Calculated properties

Crystal & Space group & System & lab value & Functional & Remark & Result \\
\hline
ZnMn(CO$_3$)$_2$ & R-3 & at 300 K & - & r2SCAN+U & - & cutoff frequency for 50% of the phonon heat transport 87 1/cm; cutoff frequency for 90% of the phonon heat transport 221 1/cm \\
Y$_4$Al$_4$O$_{11}$ & Pm & - & - & DFT (r2SCAN) & - & wavenumber of the most intense Raman band 142 1/cm; area percentage of the strongest Raman peak 16; absolute Raman scattering efficiency of the strongest line 360 ×10⁻⁹ per cm per sr; sum of the scattering efficiencies of all Raman lines 2300 ×10⁻⁹ per cm per sr; mean optical dielectric constant 4.65 \\
NaTlGeF$_6$ & P312 & - & - & hybrid DFT (HSE06) & - & computed direct gap E$_g$^dir 6.42 eV; computed SOC-corrected band gap 6.10 eV; computed smallest direct gap including spin–orbit coupling (SOC) 6.22 eV \\
TbAs(100) on PbSe(100) & - & - & - & r2SCAN+rVV10 & - & shortest film–substrate distance 3.17 angstrom \\
Sn4S5Te3 & P3m1 & - & - & r2SCAN+D3(BJ) & - & lowest optical phonon frequency at Γ (imaginary shown as negative) 13.78 1/cm \\
Mg$_2$Nb$_2$O$_7$ & C2/m & - & - & hybrid DFT (HSE06) & - & high-frequency dielectric constant 3.36; refr. index 1.83; linear birefringence 0.112; reflectivity below the band gap 0.087; electronic dipole polarizability 15.6 Å³ per formula unit \\
Ge$_4$SeS$_3$ & Pm & electrons as charge carriers & - & HSE06 + SOC & - & maximum power factor per unit relaxation time (PF/τ) for Seebeck magnitudes ≥ 100 μV/K at 600 K 19 ×10¹⁰ W/(m K² s) \\
CsLiZnF$_6$ & P312 & - & - & DFT (r2SCAN) & without LO-TO splitting & highest-frequency Γ mode without LO–TO splitting 485 1/cm \\
CoNi$_3$Ge$_4$ & Pm & - & - & DFT (r2SCAN) & - & bare intraband plasma frequency ħω_p 3.90 eV; smallest eigenvalue of the unscreened plasma frequency tensor 2.76 eV; lowest plasmon energy 19.10 eV; opaque-surface solar absorptance α$_{sol}$ 47 %; daylight transmittance of a 10 nm film 21 %; width of the energy range where the principal components of Re ε differ in sign 0.00 eV \\
Mg6ZnCoO8 & P4/mmm & - & - & r2SCAN+U & - & energy above the hull (EAH) 12 meV/atom; theoretical density 4.39 g/cm3 \\
SbSO & I4/mmm & - & - & SevenNet-0 (machine-learned potential) & - & heat of formation -0.7 eV atom⁻¹ \\
UAl$_3$ & Pm-3m & - & a = 4.254 Å & BEEF-vdW & - & length of lattice vector a 4.290 angstrom \\
NiPdGa$_2$ & P2$_1$ & - & - & DFT (r2SCAN) & - & Bader partial charge averaged over Ni sites -0.25 e; Bader partial charge averaged over Pd sites -0.63 e; Bader partial charge averaged over Ga sites 0.44 e \\
YMgGaSn & Pmmm & - & - & DFT (r2SCAN) & - & Im ε$_{inter}$ at ħω = 0.5 eV 62; Im ε$_{inter}$ at ħω = 0.75 eV 38; Im ε$_{inter}$ at ħω = 1 eV 21; Im ε$_{inter}$ at ħω = 1.25 eV 23; Im ε$_{inter}$ at ħω = 1.5 eV 28; Im ε$_{inter}$ at ħω = 2 eV 22 \\
Y$_6$Ru$_5$Rh & Immm & - & - & DFT (r2SCAN) & - & ħω_p 5.71 eV; Fermi velocity v$_F$ (rms) 6.81 ×10⁵ m/s; ρ$_0$ × λ 10.7 ×10⁻¹⁶ Ω m²; smallest principal plasma frequency 5.25 eV; maximum plasma energy ħω_p 6.39 eV; product of resistivity and electron mean free path along the most favourable axis 8.68 ×10⁻¹⁶ Ω m² \\
TaW$_7$ & P4/mmm & - & - & DFT (r2SCAN) & - & dimensionless electron–phonon coupling (EPC) strength λ 0.18; relative contribution of the three lowest phonon branches to λ 14 %; superconducting transition temperature 0.00 K; anisotropic T$_c$ 0.00 K; renormalized Sommerfeld coefficient γ$_0$(1 + λ$_{ep}$) 6.8 mJ/(K² mol of formula units); total DOS at the Fermi level (both spins) 0.31 per eV per atom \\